| Compound | Symmetry | Case | experiment | Method | V/N [Å³/atom] |
|---|---|---|---|---|---|
| D022 VAl3 | I4/mmm | - | - | SevenNet-l3i5 (machine-learned potential) | 14.7 |
| BaSrNi4 | No. 71 | - | - | GGA-PBEsol | 20.0 |
| Ba2NdSbO6 | R-3 | - | Ba2NdSbO6 (Fm-3m): volume = 15.59 Å³/atom (diffraction) | r²SCAN | 15.8 |
| BaCuGe3 | I4mm | - | - | r2SCAN+SOC | 21.2 |
| In2Al2PBi3 | No. 160 | - | - | r²SCAN | 32.0 |
| Ni3CuInBi | No. 187 | - | - | HISS+SOC | 14.5 |
| molybdenum difluoride dioxide | No. 26 | - | - | vdW-DF2 | 20.9 |
| Cu3PSe4 | P-43m | +1% biaxial strain in the (001) plane | unstrained Cu3PSe4 (Pmn21): volume = 20.39 Å³/atom (diffraction) | r²SCAN | 20.6 |
| YRuAl | No. 62 | - | - | r²SCAN | 18.9 |
| YFe3 | No. 166 | - | - | r²SCAN | 15.8 |
| V2S3 | R-3c | - | - | MACE-MPA-0 (machine-learned potential) | 16.0 |
| Si9C7 | No. 156 | at 8 GPa | - | rev-vdW-DF2 | 10.8 |